A neutral In interstitial in In2GaAlO6 (P-6m2) (30-atom cell, from the pure elements) was studied in DFT (PBEsol) (remark: doubtful), where its ΔEf equals 6.09 eV.

Within DFT (PBEsol), wurtzite BP (P63mc) (at 10 GPa) is found to have an εs of 9.5. Experiment gives BP (F-43m) at ambient pressure a static permittivity of 11.

Within r2SCAN+U, Mn11Li23SbO36 (C2) (remark: the magnetic order is undecided) is found to have a magnetization M of 0.46 μB/atom.

Within HSE06 hybrid DFT, InPbF7 (P21) is found to have a calculated smallest direct gap of 4.07 eV.

Within r2SCAN, for the best-conducting or the mean polarisation, CdMo6S8 (R-3) (remark: above a zero of ε1 at 0.67 eV that is too damped to count) is found to have an Epl of the lowest plasmon mode (best-conducting or average polarization) of 22.00 eV.

D019 Ti3Ga (P63/mmc) was studied in HSE06 hybrid DFT, where its calculated band gap equals 0.00 eV.

B2NP (P-4m2) (+1% uniaxial strain along [001]) was studied in DFT (PBEsol), where its shear modulus (VRH average) equals 212.5 GPa, its E_VRH equals 485.4 GPa, its elastic constant C11 equals 513.3 GPa, its elastic constant C12 equals 36.98 GPa and its elastic constant C13 equals 108.7 GPa.

NaAlS2 (R-3m) was studied in mBJ, where its calculated minimum direct gap minus fundamental gap with the modified Becke–Johnson potential equals 0.48 eV.

Within DFT (PBE), Al2NP (R-3m) is found to have a B0 of 140 GPa.

ordered ZrS0.5SeTe0.5 (P3m1) was studied in DFT-LDA, where its calculated band gap equals 0.00 eV.

Within HSE06 hybrid DFT, AlBi2Te2Br5 (P-1) is found to have a calculated smallest direct gap of 1.97 eV.

Al2AsSb (P-4m2) (-2% biaxial strain in the (001) plane) was studied in DFT (PBE), where its calculated Eg (direct) equals 0.751 eV.

Within PET-OMat-S (machine-learned potential), CaC2-I (I4/mmm) is found to have a V/N of 16.1 Å³ per atom. Experiment gives CaC2 (P-1) a volume of 16.32 Å³/atom (diffraction).

Within r2SCAN+rVV10, Tl3RbO2F4(010) (Pmc21) is found to have a γ_surf of 0.28 J/m^2.

Within r2SCAN meta-GGA, Na4GeO5 (P-1) is found to have a magnetization M of 0.00 μB/atom.

Within r2SCAN meta-GGA, Sb at the Sn position (Sb_{Sn}) in inverse perovskite SnSr3O (1 in 7) is found to have a ΔE_sub of -0.46 eV.